First-principles data

| Formula | Space group | System | Theory | Result | measured |
|---|---|---|---|---|---|
| C$_{18}$H$_{28}$MnN$_6$O$_2$S$_2$ | P$\bar{1}$, #2 | - | r2SCAN+rVV10 | electron mass (at 16° from the normal to the ac plane) 2.7 m_e; electron mass (at 15° from c) 6.0 m_e; electron mass (at 9° from the normal to the bc plane) 29 m_e | - |
| rock-salt RbF | Fm-3m | +2% uniaxial strain along [001] | vdW-DF-C09 | volume 22.1 Å³ per atom | unstrained RbF (Fm-3m): volume 22.43 Å³/atom (diffraction) |